[r2SCAN+U] FeSn(BO3)2 (space group P-1, No. 2), at 600 K: cubic anharmonic force as a percentage of the harmonic force at classical thermal displacements = 18, % of heat-carrying phonon scattering from 4ph processes = 8, percentage contribution of tunneling to thermal conductivity = 6
[r2SCAN with HSE06 band edges] Ca3BN3 (space group P4/mmm), Fe on Ca's site, site 1a at 0 0 0, in the growth that favours it most: defect formation energy of the +2 charge state for EF at the valence band edge = 1.51 eV, defect formation energy of the +1 charge state for EF at the valence band edge = 1.34 eV, defect formation energy of the 0 charge state for EF at the valence band edge = 2.15 eV, defect formation energy of the -1 charge state for EF at the valence band edge = 3.74 eV, defect formation energy of the -2 charge state for EF at the valence band edge = 5.67 eV
[r2SCAN] Hf9Mo4Fe (space group P63/mmc, No. 194): average Bader volume of Hf = 18.1 Å^3, average Bader volume of Mo = 22.0 Å^3, average Bader volume of Fe = 21.7 Å^3
[r2SCAN] Sc4RuPd (space group P4/mmm, No. 123): electric field gradient (EFG) Vzz at ruthenium nuclei = 3.94 ×10²¹ V/m², ηQ(Ru) = 0.00, magnitude of the Ru quadrupole coupling constant = 43.9 MHz, highest nuclear quadrupole resonance frequency of ruthenium = 13.2 MHz, electric field gradient (EFG) Vzz at palladium nuclei = -2.34 ×10²¹ V/m², ηQ(Pd) = 0.00
[r2SCAN+rVV10] monoclinic V2O5(001) on rhombohedral SbI3(0001): ideal work of separation = 0.180 J/m2, minimum distance across the interface d_min = 3.11 angstrom, dipole-induced potential shift at the interface = 1.19 eV
[r2SCAN+U] HfV3S6 (space group P6322, No. 182) (remark: has imaginary modes; without LO-TO splitting): highest optical phonon frequency at Γ = 403 1/cm
[r2SCAN] Sc3Au2Ga (space group P4/mmm, No. 123): perceptual lightness L* = 75, CIE 1976 a* coordinate = 2, b* value = 6, C*ab = 6
[r2SCAN+rVV10] Rb2SrNpS4 (space group P2/m, No. 10): E_above_hull = 14 meV atom⁻¹, cohesive energy (E_coh) = 4.51 eV per atom, theoretical density = 4.45 g/cc, E_form (SOC) = -1.918 eV per atom
[r2SCAN+rVV10] TlOsHCl6 (space group Cm, No. 8): abs(m_spin) on Os (SOC) = 1.08 Bohr magnetons
[r2SCAN] ScHf2Rh5 (space group Pbam, No. 55): unscreened free-electron (Drude) plasma energy = 3.28 eV, smallest principal Drude plasma energy ħω_p = 2.40 eV, lowest plasmon energy ħω_pl = 10.84 eV, fraction of incident sunlight absorbed by an opaque specimen = 44 %, light transmittance τv of a 10 nm layer = 22 %, hyperbolic bandwidth = 0.00 eV
[r2SCAN+rVV10] Cs2HfI5Cl (space group I4mm, No. 107): electron effective mass m* = 1.20 mₑ
[r2SCAN] TiCu5 (space group F-43m, No. 216): ΔHf = -0.01 eV per atom
[r2SCAN] SrPdZnGa (space group R3m): reflectance at 450 nm = 54 %, reflectance at 550 nm = 59 %, reflectance at 633 nm = 68 %, reflectance at 650 nm = 69 %
[r2SCAN+rVV10] I41/amd Mo2N(101) on P63/mmc CuAlO2(11-20): minimum distance across the interface d_min = 1.99 angstrom, dipole-induced potential shift at the interface = -0.13 eV
[r2SCAN] Zr6Bi2Sb (space group P-62m, No. 189): electronic density of states at the Fermi level N(EF) = 0.88 per eV per atom
[r2SCAN] Ca3ZnAl (space group Cmcm, No. 63): Drude plasma frequency = 3.83 eV, root mean square (RMS) electron velocity on the Fermi surface = 5.00 ×10⁵ m/s, figure of merit ρ0λ = 18.0 ×10⁻¹⁶ Ω m², minimum plasma frequency = 3.69 eV, ħω_p (max) = 4.10 eV, figure of merit ρλ along the optimal transport axis = 16.0 ×10⁻¹⁶ Ω m²
[HSE06] Ta3Nb3As3Sb2P (space group C2, No. 5), at 2 GPa: computed bandgap = 0.00 eV
[r2SCAN] ScHf2Ni4Ge4 (space group Immm, No. 71): magnitude of the Hf quadrupole coupling constant = 856 MHz, highest nuclear quadrupole resonance frequency of hafnium = 174 MHz, electric field gradient (EFG) Vzz at nickel nuclei = 1.29 ×10²¹ V/m², ηQ(Ni) = 0.95, magnitude of the Ni quadrupole coupling constant = 5.06 MHz, highest nuclear quadrupole resonance frequency of nickel = 2.88 MHz
[PET-OMAD-S+D3(BJ) (machine-learned potential)] CuHg2GaTe3S (space group Cm, No. 8): frequency of the lowest Γ-point optical mode (negative values denote imaginary frequencies) = 28.98 1/cm
[r2SCAN shifted to the HSE06 gap] Bi6TeO12 (space group R-3): photon energy hν at the 1 per micron onset of direct absorption = 3.80 eV, computed absorption threshold measured from the band-gap energy = 0.21 eV, photon energy hν at the 10 per micron onset of direct absorption = 3.97 eV, direct optical absorption coefficient α at λ = 589 nm = 0.00 per μm, ideal solar cell efficiency for a 0.5 μm thick absorber with direct absorption only = 0.2 %
[r2SCAN] Ti9N11 (space group P4/mmm, No. 123): theoretical density = 4.91 g/cc, formation energy ΔEcp relative to the most competing phases = 81 meV atom⁻¹, cohesive energy (E_coh) = 6.45 eV per atom, electronic DOS g(EF) = 0.44 per eV per atom
[r2SCAN] MnCo2Pt (space group Fm-3m): total magnetic moment per atom = 2.01 μB/atom
[r2SCAN] V3Sn (space group Cmcm, No. 63): cell volume per atom = 15.5 A^3/atom [expt.: V3Sn (Pm-3n): volume = 14.99 Å³/atom (diffraction)]
[r2SCAN] GdIn3 (space group Pm-3m): Drude plasma frequency = 5.49 eV, root mean square (RMS) electron velocity on the Fermi surface = 7.83 ×10⁵ m/s, figure of merit ρ0λ = 13.7 ×10⁻¹⁶ Ω m²
[r2SCAN] gadolinium disilicide (GdSi2) (space group P6/mmm, No. 191): reflectance at 450 nm = 60 %, reflectance at 550 nm = 63 %, reflectance at 633 nm = 64 %, reflectance at 650 nm = 65 %
[r2SCAN] Cs2ThW3O12 (space group R-3m, No. 166): electric field gradient (EFG) Vzz at cesium nuclei = -1.45 ×10²¹ V/m², ηQ(Cs) = 0.00, magnitude of the Cs quadrupole coupling constant = 0.120 MHz, highest nuclear quadrupole resonance frequency of cesium = 0.026 MHz, electric field gradient (EFG) Vzz at thorium nuclei = 0.85 ×10²¹ V/m², ηQ(Th) = 0.00
[PET-OMat-S (machine-learned potential)] dicalcium silicide (Ca2Si) (space group Fm-3m, No. 225): frequency of the lowest Γ-point optical mode (negative values denote imaginary frequencies) = 186.8 1/cm
[PBEsol+DMFT] MgPdPtGe2 (space group I-4m2): highest long-lived on-site d-electron moment in the paramagnetic (PM) phase = 0.018 Bohr magnetons, largest instantaneous d-shell magnetic moment = 0.693 Bohr magnetons, quasiparticle mass renormalization = 1.004
[r2SCAN+rVV10] ZrS2 monolayer supported on Os(0001): Wad (unrelaxed) = 1.699 J/m2, vertical distance between the monolayer and the surface = 2.222 angstrom, contact work function = 5.392 eV, change in vacuum level upon adsorption of the 2D material = -0.078 eV
[r2SCAN] CaMgPt2Ga (space group I-4m2, No. 119): electric field gradient (EFG) Vzz at calcium nuclei = 3.32 ×10²¹ V/m², ηQ(Ca) = 0.00, magnitude of the Ca quadrupole coupling constant = 3.27 MHz, highest nuclear quadrupole resonance frequency of calcium = 0.701 MHz, electric field gradient (EFG) Vzz at magnesium nuclei = 0.20 ×10²¹ V/m², ηQ(Mg) = 0.00
[r2SCAN+rVV10] CuAsS2 (space group Pnma, No. 62) (remark: without LO-TO splitting): highest optical phonon frequency at Γ = 377 1/cm
[TM] Y2InN (001) surface (space group Cmcm, No. 63), 9.6 Å film (remark: doubtful: it includes the strain energy of another functional's geometry): surface energy γ = 1.17 J/m2